Calculated properties

cubic scandium oxide, N_O–Si_Sc pair
functional: hybrid DFT (HSE06)
remark: N_O–Si_Sc(+6) may not be converged; the host may rearrange around N_O–Si_Sc(+6)
transition level above valence band (+6/+5): 0.73 eV
transition level below conduction band (+6/+5): 4.97 eV

zircon-type lutetium phosphate (I41/amd, no. 141)
functional: DFT (r2SCAN)
energy of formation: -3.26 eV/atom
measured: formation enthalpy = -1956 kJ/mol (powder, 298.15 K, oxide-melt solution calorimetry)

W7Ta (P4/mmm, no. 123)
functional: DFT (r2SCAN)
net moment: 0.00 μB/atom

amorphous Sb59Sn6Se35
functional: r²SCAN with HSE06's shift
remark: a learned potential made the glass; this method failed a lab check: Tauc gap, between like materials
calculated Tauc gap: 0.341 eV

La2OSeF2 (P63/m), at 300 K
functional: DFT (r2SCAN)
lattice thermal conductivity within one 100 nm grain (a): 1.1 W/(m K)
lattice thermal conductivity within one 100 nm grain (b): 1.1 W/(m K)
lattice thermal conductivity within one 100 nm grain (c): 4.5 W/(m K)

ZrCu2Tl2S4 (C2/m, no. 12)
functional: DFT (r2SCAN)
energy above hull: 3 meV/atom
cohesive energy: 4.18 eV/atom
density: 6.56 g/cm³
formation energy with spin-orbit coupling: -0.870 eV/atom

thallium bismuth telluride (R-3m, no. 166), point defect Te_i, at the defect's most favorable μ limit
functional: r²SCAN+rVV10 with HSE06 band edges
formation energy with Fermi level at valence band top (charge +4): 2.06 eV
formation energy with Fermi level at valence band top (charge +3): 1.70 eV
formation energy with Fermi level at valence band top (charge +2): 1.53 eV
formation energy with Fermi level at valence band top (charge +1): 1.64 eV
formation energy with Fermi level at valence band top (charge 0): 1.38 eV
formation energy with Fermi level at valence band top (charge -1): 2.44 eV

aluminum tetraoxycarbide (Cmc21, no. 36), p-type transport
functional: HSE06 + spin-orbit coupling
remark: The holes are so heavy that they may hop rather than move in bands, which the calculation assumes
Seebeck coefficient at 900 K (doping 1e+18 per cm³): 880 μV/K
Seebeck coefficient at 900 K (doping 1e+19 per cm³): 682 μV/K
Seebeck coefficient at 900 K (doping 1e+20 per cm³): 483 μV/K
Seebeck coefficient at 900 K (doping 1e+21 per cm³): 284 μV/K

monolayer HfSe2 on Mg(10-10)
functional: r²SCAN+rVV10
unrelaxed work of separation: 0.732 J/m²
spacing: 2.22 Å
work function of the contact: 3.76 eV
change of vacuum level on adding the sheet: 1.04 eV

SrCaGa4O8 (Imm2)
functional: DFT (r2SCAN)
highest phonon frequency: 825 cm-1
highest longitudinal phonon frequency at gamma: 825 cm-1
mean phonon frequency: 350 cm-1
Debye temperature of the mean phonon frequency: 672 K
widest phonon gap: 40 cm-1
zero point energy: 65.1 meV/atom

CaWP2O8 (C2/m, no. 12)
functional: r²SCAN+U
energy of formation: -2.64 eV/atom

TiSrN2 (P4/nmm, no. 129), p-type transport
functional: r²SCAN + spin-orbit coupling
remark: The undoped crystal's own electrons and holes change the coefficient by 10 μV/K or more up to 10¹⁸ per cm³ at 900 K, and the second set's often at heavier doping and lower temperature too. Those values hang on the gap, and on giving electrons and holes the same relaxation time. r2SCAN usually makes a gap too narrow. HSE06 gives these bands a gap of 1.94 eV
Seebeck coefficient at 600 K (doping 1e+18 per cm³): 716 μV/K
Seebeck coefficient at 600 K (doping 1e+19 per cm³): 518 μV/K
Seebeck coefficient at 600 K (doping 1e+20 per cm³): 324 μV/K
Seebeck coefficient at 600 K (doping 1e+21 per cm³): 148 μV/K

D022 tantalum trialuminide
functional: optB86b-vdW
volume: 15.8 Å³/atom
measured: volume = 15.75 Å³/atom (293 K, diffraction)

Ni3BiO6 (Pc, no. 7)
functional: r²SCAN+U+rVV10
energy of formation: -1.01 eV/atom

GdSi/Si (001) Schottky junction
functional: DFT (r2SCAN)
interface energy: 0.80 J/m²

ordered Ba0.5Sr0.5Zn2 (Immm, no. 71)
functional: DFT (r2SCAN)
resistivity times mean free path along worst axis: 21.4 ×10⁻¹⁶ Ω m²

BeZn2Hg2Te5 (Pm)
functional: LC-ωPBE
onset of strong absorption (10 per μm): 6.301 eV
reflectance at 589 nm: 14.47 %
refractive index at 589 nm: 2.228
extinction coefficient at 589 nm: 0.000
refractive index at 193 nm: 3.188
extinction coefficient at 193 nm: 0.257

C8H10CuNS (R3)
functional: r²SCAN+rVV10 shifted to the HSE06 gap
onset of direct absorption at 1 per μm: 3.65 eV
calculated onset above band gap: 0.20 eV
onset of direct absorption at 10 per μm: 4.19 eV
direct absorption at 589 nm: 0.00 per μm
efficiency of an ideal solar cell 0.5 μm thick by direct absorption: 0.7 %

Be3GeP2S2 (P-4m2, no. 115)
functional: evGW0
calculated band gap: 3.11 eV

ZnPtZr6 (I4/mmm, no. 139)
functional: DFT (r2SCAN)
resistivity times mean free path along worst axis: 24.8 ×10⁻¹⁶ Ω m²

CrSbO5 (C2/c)
functional: r²SCAN+U
elastic constant (C44): 11.7 GPa
elastic constant (C55): 77.1 GPa
elastic constant (C66): 38.3 GPa
elastic constant (C15): 17.6 GPa
elastic constant (C25): 35.3 GPa
elastic constant (C35): -21.3 GPa

Ba3Se2S (P-3m1, no. 164)
functional: r²SCAN+rVV10
mean phonon frequency (Ba): 88 cm-1
mean phonon frequency (Se): 111 cm-1
mean phonon frequency (S): 171 cm-1

CoFrPO4 (Pna21, no. 33)
functional: r²SCAN+U
energy of formation: -2.24 eV/atom

ordered Sc0.5In0.125Al0.375N (R3m, no. 160)
functional: N12
volume: 10.1 Å³/atom

NpPaCa2O8 (P2/m, no. 10)
functional: r²SCAN + spin-orbit coupling
valence spin splitting: 0.00 meV
valence spin splitting coefficient α: 0.00 eV Å
conduction spin splitting: 0.00 meV
conduction spin splitting coefficient α: 0.00 eV Å

SnRhIrMn (Pmmm, no. 47)
functional: MACE-MPA-0 (machine-learned potential)
remark: not the ground state
lowest optical phonon at the zone centre (negative if imaginary): 108.1 cm⁻¹

CaNi (Cmcm)
functional: DFT (r2SCAN)
energy of formation: -0.07 eV/atom

SnMn5O12 (C2/m, no. 12)
functional: r²SCAN+U+rVV10
field gradient Vzz (Sn): 11.8 ×10²¹ V/m²
field gradient's asymmetry (Sn): 0.00

SrCaCoP2O8 (P-1, no. 2)
functional: r²SCAN+U
bulk modulus: 84 GPa

C20H26CoF8N4O10 (P-1, no. 2)
functional: r²SCAN+rVV10
mean Bader charge (N): -1.34 e
mean Bader charge (H): 0.19 e
mean Bader charge (Co): 1.45 e
mean Bader charge (C): 0.85 e
mean Bader charge (O): -1.25 e
mean Bader charge (F): -0.67 e

BeMgS2 (I-42d, no. 122), point defect Be_Mg
functional: r²SCAN with HSE06 band edges
zero phonon line (electron capture at charge +1): 3.95 eV
relaxation energy (electron capture at charge +1): 1.18 eV
mean phonon energy (electron capture at charge +1): 35 meV
lower bound on the Huang Rhys factor (electron capture at charge +1): 33.3
classical barrier to nonradiative capture (electron capture at charge +1): 1.62 eV
emission peak if radiative (electron capture at charge +1): 2.77 eV

ordered PbS0.75Se0.25 (Pmmn, no. 59), (0 1 0) surface plane, 9.0 Å slab
functional: DFT (PBEsol)
calculated band gap: 0.82 eV